hexagonal GaCrNbC in P-6m2, #187
functional: DFT-r2SCAN
formation energy relative to the convex hull: 59 meV per atom
cohesive energy per atom: 5.42 eV atom⁻¹
N(E_F): 0.40 per eV per atom
band value of the electronic specific heat coefficient: 3.76 mJ/(mol K²)
mass per unit volume: 7.17 g cm⁻³

La2Pd3ZnGe4 in P-4m2
functional: DFT-r2SCAN
formation energy relative to the convex hull: 3 meV per atom
cohesive energy per atom: 4.54 eV atom⁻¹
N(E_F): 0.36 per eV per atom
band value of the electronic specific heat coefficient: 8.6 mJ/(mol K²)
mass per unit volume: 8.11 g cm⁻³

orthorhombic NbCuS3 in Cmcm, #63
functional: DFT-r2SCAN
formation energy relative to the convex hull: 79 meV per atom
cohesive energy per atom: 4.65 eV atom⁻¹
N(E_F): 0.07 per eV per atom
band value of the electronic specific heat coefficient: 0.85 mJ/(mol K²)
mass per unit volume: 5.06 g cm⁻³

tetragonal SrS3 in P-42_1m, #113
functional: DFT-r2SCAN
heat capacity C_v at 50 K: 29.2 J/(mol K)
heat capacity C_v at 100 K: 59.2 J/(mol K)
heat capacity C_v at 200 K: 82.4 J/(mol K)
heat capacity C_v at 298 K: 90.8 J/(mol K)
heat capacity C_v at 600 K: 97.2 J/(mol K)
heat capacity C_v at 1000 K: 98.8 J/(mol K)

orthorhombic Sn3GaY4 in Pmm2, #25
functional: DFT-r2SCAN
formation energy relative to the convex hull: 24 meV per atom
cohesive energy per atom: 4.47 eV atom⁻¹
N(E_F): 0.56 per eV per atom
band value of the electronic specific heat coefficient: 10.56 mJ/(mol K²)
mass per unit volume: 6.08 g cm⁻³
energy of formation including the spin-orbit interaction: -0.836 eV atom⁻¹

K3PbPu3Se8 in R-3m
functional: r2SCAN+rVV10
formation energy relative to the convex hull: 36 meV per atom
cohesive energy per atom: 4.10 eV atom⁻¹
N(E_F): 0.59 per eV per atom
band value of the electronic specific heat coefficient: 20.7 mJ/(mol K²)
mass per unit volume: 6.01 g cm⁻³
energy of formation including the spin-orbit interaction: -1.521 eV atom⁻¹

Cs5Eu2F13 in C2/m
functional: DFT-r2SCAN
formation energy relative to the convex hull: 10 meV per atom
cohesive energy per atom: 4.06 eV atom⁻¹
N(E_F): 0.49 per eV per atom
band value of the electronic specific heat coefficient: 23.2 mJ/(mol K²)
mass per unit volume: 4.40 g cm⁻³

chalcopyrite MgSiN2 in I-42d
functional: DFT-r2SCAN
lowest optical phonon frequency at Γ (imaginary shown as negative): 304.4 cm⁻¹
average linear thermal expansion coefficient at 300 K: 3.107 10⁻⁶/K
mode-averaged Grüneisen parameter at T = 300 K: 0.743
isobaric heat capacity at 300 K: 60.36 J/(mol K)
entropy at 298.15 K: 43.08 J/(mol K)
lab value: MgSiN2 (Pna21): linear thermal expansion coefficient = 3.82 10⁻⁶/K (polycrystal, 300 K), heat capacity = 61.72 J/(mol K) (polycrystal, 300 K, adiabatic calorimetry)